[HSE06] cubic potassium chromium hydride (KCrH3) (space group Pm-3m, No. 221): theoretical band gap = 0.00 eV
[r2SCAN] monoclinic copper zinc gallium sulfide (Cu2ZnGa2S5) (space group C2, No. 5): volume = 18.8 Å³/atom
[Boltzmann transport at a constant relaxation time (r2SCAN's bands fitted to HSE06's, with spin-orbit coupling)] hexagonal Li4SrBi2 intermetallic (space group P63/mmc, No. 194), temperature: 600, bands: hse06: Seebeck coefficient without doping at 600 K = 50 μV/K
[PBE0@PBE] rhombohedral B2O3 (space group R-3c, No. 167), +3% biaxial strain in the (0001) plane, other dimensions held: theoretical band gap = 7.04 eV [experiment: unstrained B2O3 (α, hexagonal, P3121): band gap 9.0 eV]
[r2SCAN] LuB6 (space group Pm-3m): width of the clear window above the lowest plasmon = 0.18 eV, width of the hyperbolic range of photon energy = 0.00 eV, chroma C* = 21, lightness L* = 46, redness a* = -5, yellowness b* = -20
[LDA] rhombohedral yttrium chloride (YCl) (space group R-3m, No. 166), atomically thin sheet, 3 layers: cleavage energy = 0.19 J/m2
[PET-OMAD-S (machine-learned potential)] monoclinic AlBN2 (space group Cm, No. 8): bulk modulus = 255 GPa
[PBE] rhombohedral indium gallium magnesium oxide (InGaMgO4) (space group R3m, No. 160), (11-20) surface, 6.7 Å film: theoretical band gap = 1.86 eV
[HSEsol] monoclinic aluminum selenide (Al2Se3) (space group Cc, No. 9): volume = 24.5 Å³/atom [experiment: volume 24.63 Å³/atom (diffraction)]
[r2SCAN] BiSI (space group I41md): volume = 35.5 Å³/atom [experiment: BiSI (Pnma): volume 29.62 Å³/atom (diffraction)]
[r2SCAN+rVV10] orthorhombic cesium silver antimonide (Cs2AgSb) (space group Cmcm, No. 63): density = 5.04 g/cm³, energy above competing phases = -19 meV/atom, cohesive energy = 2.38 eV/atom
[PET-OMAD-S (machine-learned potential)] tetragonal Ge3NbSi3W2 (space group I4mm, No. 107), +2% biaxial strain in the (100) plane, other dimensions held: energy relative to the unstrained cell = 15.26 meV/atom, mean in-plane stress, positive in tension = 8.077 GPa